Computed values

Calculations on BiMgO5P in P2_1/c, #14 (T/K = 300) with r2SCAN yield a frequency below which heat is carried (50%) of 44 cm-1 and a frequency below which heat is carried (90%) of 183 cm-1.

Calculations on chalcopyrite CdSnP2 in I-42d with HSEsol yield a volume of 24.8 Å³/atom.

With r2SCAN, we obtain for BeCN2 in I-42d a mean electron effective mass of 0.94 m_e.

With r2SCAN+rVV10, we obtain for (C4H10N2)(C6H6O2) in P-1, #2 a formation energy of -0.23 eV/atom.

With HSE06, we obtain for CdAg2AuSc4 in R-3m, #166 a density of states within about 0.4 eV of the Fermi level of 0.560 states/eV per atom.

With r2SCAN, we obtain for Ag9ZnAl2 in P4/mmm a colour CIELAB (L*) of 91, a colour CIELAB (a*) of -6, a colour CIELAB (b*) of 11 and a colour CIELAB (C*) of 12.

With HSE06+BSE, we obtain for Ta2W2O11 in R-3m a binding energy of the lowest direct exciton of 0.810 eV and a refractive index at 589 nm with excitons of 2.146.

With r2SCAN, we obtain for CaIrAs in Cmcm a plasma frequency of 3.20 eV, a rms Fermi velocity of 5.19 ×10⁵ m/s, a resistivity times mean free path of 27.9 ×10⁻¹⁶ Ω m², a lowest plasma frequency of 2.24 eV, a highest plasma frequency of 3.84 eV and a resistivity times mean free path along best axis of 19.9 ×10⁻¹⁶ Ω m².

With r2SCAN, we obtain for Mn2Co3Zn3 in Pmmm an elastic constant (C44) of 77.2 GPa, an elastic constant (C55) of 130 GPa and an elastic constant (C66) of 127 GPa.

Calculations on Li2Mg2TlGaO6 in C2 with DD-r2SCANH yield a calculated band gap of 4.31 eV.

Calculations on Ti2CsCl7 in P2/c, #13 (T/K = 600) with r2SCAN+U+rVV10 yield a cubic forces at classical thermal displacements percent of harmonic of 29, a four phonon percent of heat carrying phonons scattering of 23 and a tunnelling percent of conductivity of 38.

With r2SCAN, we obtain for Pd5VSe in P4/mmm, #123 a largest atomic moment of 1.85 μB, a magnetisation of 0.00 T, a size of the spin polarisation at Fermi level of 0.00 % and a lead of parallel spins over the best other order of -30 meV per magnetic atom.

Calculations on Hg3Ga3TeSe2I3 in P31m with PET-MAD-S 1.6+D3(BJ) (machine-learned potential) yield a formation energy of -0.52 eV/atom.

Calculations on Hf2Al2Sr3SiO12 in I4_1/acd, #142 (site: Sr2) with an estimate of Ce³⁺'s light (PBEsol ΔSCF and a learned potential's force constants, scaled to measurement) yield an estimated energy of Ce³⁺'s 5d-4f emission of 2.60 eV.

With r2SCAN+U, we obtain for WCr4F12 in I4/mmm, #139 a bulk modulus of 62 GPa.

With r2SCAN, we obtain for Mn20Si12C in P2/m a states at the Fermi level per eV per atom of its element (Mn 3d) of 0.57, a states at the Fermi level per eV per atom of its element (Si 3p) of 0.13 and a states at the Fermi level per eV per atom of its element (C 2p) of 0.19.